First-principles data

1. rruffite (Ca2Cu(AsO4)2·2H2O): DFT-r2SCAN shear modulus of elasticity 39.6 GPa, elastic modulus 101 GPa, Poisson coefficient 0.28, D_calc 3.74 g/cc, inverse volume compressibility 73.7 GPa, universal elastic anisotropy (A_U) 0.26
2. Y4NiTe2Se (P2/m): r2SCAN+rVV10 shear modulus of elasticity 36.3 GPa, elastic modulus 92.1 GPa, Poisson coefficient 0.27, D_calc 5.95 g/cc, inverse volume compressibility 66.6 GPa, universal elastic anisotropy (A_U) 0.67
3. Th2Al (I4/mcm): DFT-r2SCAN shear modulus of elasticity 28.3 GPa, elastic modulus 74.7 GPa, Poisson coefficient 0.32, D_calc 9.63 g/cc, inverse volume compressibility 69.3 GPa, universal elastic anisotropy (A_U) 1.8 [experiment: density 9.61 g/cm³ (CuAl2 type (C16))]
4. Cs2ZnTiO4 (I-4): DFT-r2SCAN shear modulus of elasticity 18 GPa, elastic modulus 49 GPa
5. SnNbTe2 (P-6m2): r2SCAN+rVV10 shear modulus of elasticity 19.0 GPa, elastic modulus 50.9 GPa, Poisson coefficient 0.34, D_calc 6.88 g/cc, inverse volume compressibility 52.0 GPa, universal elastic anisotropy (A_U) 7.0
6. Zr6PtZn (I4/mmm): DFT-r2SCAN shear modulus of elasticity 40.7 GPa, elastic modulus 109 GPa, Poisson coefficient 0.34, D_calc 8.02 g/cc, inverse volume compressibility 113 GPa, universal elastic anisotropy (A_U) 1.6
7. Zr3InC2 MAX phase: DFT-r2SCAN shear modulus of elasticity 104 GPa, elastic modulus 252 GPa
8. MgTiN2 (R-3m): DFT-r2SCAN shear modulus of elasticity 170 GPa, elastic modulus 405 GPa
9. Y2CuGaGe2 (Pmm2): DFT-r2SCAN shear modulus of elasticity 64.7 GPa, elastic modulus 157 GPa, Poisson coefficient 0.22, D_calc 6.33 g/cc, inverse volume compressibility 89.8 GPa, universal elastic anisotropy (A_U) 0.14
10. MnCoSi2 (P21): DFT-r2SCAN shear modulus of elasticity 114 GPa, elastic modulus 289 GPa
11. Li3Zn4NbS8 (P-4): DFT-r2SCAN shear modulus of elasticity 21 GPa, elastic modulus 54 GPa
12. Ag2MgGeS4 (I-4): DFT-r2SCAN shear modulus of elasticity 16.3 GPa, elastic modulus 44.9 GPa, Poisson coefficient 0.38, D_calc 4.09 g/cc, inverse volume compressibility 60.5 GPa, universal elastic anisotropy (A_U) 0.75
13. YPd (Cmcm): DFT-r2SCAN shear modulus of elasticity 27.7 GPa, elastic modulus 75.3 GPa, Poisson coefficient 0.36, D_calc 7.27 g/cc, inverse volume compressibility 87.5 GPa, universal elastic anisotropy (A_U) 0.45
14. Ni2O3 (R-3): r2SCAN+U shear modulus of elasticity 107 GPa, elastic modulus 275 GPa
15. BiS2 (P21): r2SCAN+rVV10 shear modulus of elasticity 21.9 GPa, elastic modulus 55.4 GPa, Poisson coefficient 0.26, D_calc 6.31 g/cc, inverse volume compressibility 38.6 GPa, universal elastic anisotropy (A_U) 1.0 [experiment: BiS2 (monoclinic high-pressure phase, C2/m): bulk modulus 35.5 GPa (powder XRD in diamond anvil cell)]
16. Ti8MnGa2 (Immm): DFT-r2SCAN shear modulus of elasticity 64.7 GPa, elastic modulus 162 GPa, Poisson coefficient 0.25, D_calc 5.38 g/cc, inverse volume compressibility 106 GPa, universal elastic anisotropy (A_U) 0.09